Computed values

With r²SCAN, we obtain for Fe5Pt3 in I4/mmm a heat of formation of -0.23 eV per atom.

With r²SCAN, we obtain for Y2Pt4CuGe3 in P-4m2 an imaginary part of the interband dielectric function at 0.5 eV of 51, an imaginary part of the interband dielectric function at 0.75 eV of 44, an imaginary part of the interband dielectric function at 1 eV of 28, an imaginary part of the interband dielectric function at 1.25 eV of 22, an imaginary part of the interband dielectric function at 1.5 eV of 19 and an imaginary part of the interband dielectric function at 2 eV of 13.

With r²SCAN, we obtain for Ca3RuC4 in C2/m an imaginary part of the interband dielectric function at 0.5 eV of 0.11, an imaginary part of the interband dielectric function at 0.75 eV of 5.9, an imaginary part of the interband dielectric function at 1 eV of 18, an imaginary part of the interband dielectric function at 1.25 eV of 13, an imaginary part of the interband dielectric function at 1.5 eV of 15 and an imaginary part of the interband dielectric function at 2 eV of 10.

With r²SCAN, we obtain for CaCu2SiSe4 in I-42m an optical permittivity ε_opt of 6.99, an ionic permittivity of 3.31, a n of 2.64, a birefringence of 0.061, a R (below Eg) of 0.204 and an αel of 29.4 Å³ per formula unit.

In experiments on unstrained La4Ti3O12 (R-3), the volume is 12.33 Å³/atom (diffraction). With PET-MAD-S 1.6+D3(BJ) (machine-learned potential), we obtain for La4Ti3O12 in R-3 ((11-20) in-plane biaxial strain of -3%) an average volume per atom of 11.7 A^3/atom.

Calculations on free carriers (electrons) in Sr5OS4 in I4 with r2SCAN with spin–orbit coupling yield a Seebeck coefficient at 600 K and a carrier concentration of 1e+18 cm⁻³ of -603 μV/K, a Seebeck coefficient at 600 K and a carrier concentration of 1e+19 cm⁻³ of -406 μV/K, a Seebeck coefficient at 600 K and a carrier concentration of 1e+20 cm⁻³ of -214 μV/K and a Seebeck coefficient at 600 K and a carrier concentration of 1e+21 cm⁻³ of -60 μV/K.

Calculations on V2Hf2O7 in C2/m with HSE06 yield a maximum local spin moment of 1.879 μ_B.

Calculations on glassy Hf-Al-O-N (cation ratio Hf:Al = 64:36, N/(N+O) = 0.48) with r²SCAN (remark: a learned potential made the glass) yield a static relative permittivity of 19.074.

Calculations on PbPa2NpO8 in I-4m2 with r²SCAN yield an energy above hull (E_hull) of 29 meV/atom, a cohesive energy per atom of 6.93 eV per atom, a density of 10.47 g/cm3 and a ΔHf (incl. SOC) of -3.363 eV per atom.

Calculations on Na2UGeO6 in P42/m with r2SCAN shifted to the HSE06 gap yield a zero-frequency electronic refractive index of 1.78, an optical permittivity ε_opt of 3.18, a n at 589 nm of 1.81, a Δn(λ → ∞) of 0.068, a 589 nm birefringence of 0.066 and a Vd of 36.

With r2SCAN+U, we obtain for CaVF5 in C2/c a square root of the a-axis mean-square displacement of Ca at 298 K of 0.082 Å, a u_rms(Ca) along b at 298 K of 0.088 Å, a square root of the c-axis mean-square displacement (MSD) of Ca at 298 K of 0.093 Å, a square root of the a-axis mean-square displacement of V at 298 K of 0.076 Å, a u_rms(V) along b at 298 K of 0.079 Å and a square root of the c-axis mean-square displacement (MSD) of V at 298 K of 0.075 Å.

Calculations on Au3Bi in Pmmn with r²SCAN yield an Au–Au nearest-neighbor distance of 2.82 Å and a nearest-neighbour bond length d(Au–Bi) of 3.08 Å.